First-principles data

Calculations on orthorhombic Mn-Rh-Ir compound Mn3RhIr4 in #65 with DFT (r2SCAN) yield a density of 15.71 g/cm³, an energy above competing phases of 34 meV/atom, a cohesive energy of 5.78 eV/atom and a states at Fermi level of 0.82 per eV per atom.
Calculations on rhombohedral Ca2N (dicalcium nitride) in #166 with DFT (PBE) yield a bulk modulus of 35 GPa. When Ca2N (R-3m) is measured, the bulk modulus is 48.9 GPa (powder, synchrotron XRD in a diamond anvil cell without pressure medium).
With r2SCAN+U+rVV10, we obtain for monoclinic FeRe2O8 (iron(II) perrhenate) in #12 (remark: the magnetic order is undecided) a net moment of 0.4 μB/atom.
Calculations on tetragonal Sc-Al-Rh compound ScAlRh2 in #123 with r2SCAN+rVV10 yield a volume of 15 Å³/atom.
With DFT (r2SCAN), we obtain for ThIr3Si2 in P6/mmm a volume of 17 Å³/atom.
With WC, we obtain for MoB in P-6m2 (on the lattice of MoC) a density of states within about 0.2 eV of the Fermi level of 0.816 states/eV per atom and a mean Fermi velocity of 4.618 10⁵ m/s.
With DFT (r2SCAN), we obtain for orthorhombic LaOS in #64 an energy of formation of -2.9 eV/atom.
Calculations on trigonal magnesium zinc oxide MgZnO2 in #156 (+2% biaxial strain in the (0001) plane) with rigid-ion Morse (force field) yield a volume of 12 Å³/atom.
Calculations on hexagonal lithium rhodium hydride Li3Rh4H4 in #187 with DFT (r2SCAN) yield a net moment of 0.0 μB/atom.
Calculations on Fe3Si2 in C2/m with DFT (r2SCAN) yield a net moment of 0.0 μB/atom.
With r2SCAN+rVV10, we obtain for VPd2 in Immm a density of states within about 0.2 eV of the Fermi level of 0.781 states/eV per atom and a mean Fermi velocity of 4.267 10⁵ m/s.
With PBEsol, Reuss's bound at 300 K, we obtain for tetragonal lanthanum tin telluride La2SnTe3 in #137 a Reuss bulk modulus at 300 K by PBEsol of 54.1 GPa.
With hybrid DFT (HSE06), we obtain for orthorhombic barium tantalum copper arsenide Ba3TaCuAs4 in #26 an energy of formation of -1.0 eV/atom.
Calculations on cubic Hf-Ti-Os compound HfTiOs2 in #225 with DFT (r2SCAN) yield a resistivity at 300 K of a square wire 8 nm wide in r2SCAN of 40.1 μΩ cm.
Calculations on cubic Os-Ir-Al compound OsIr3Al4 in #229 with DFT (r2SCAN) yield a volume of 13 Å³/atom.
With hybrid DFT (HSE06), we obtain for trigonal Cu6I5Cl in #156 a theoretical least direct gap of 2.41 eV.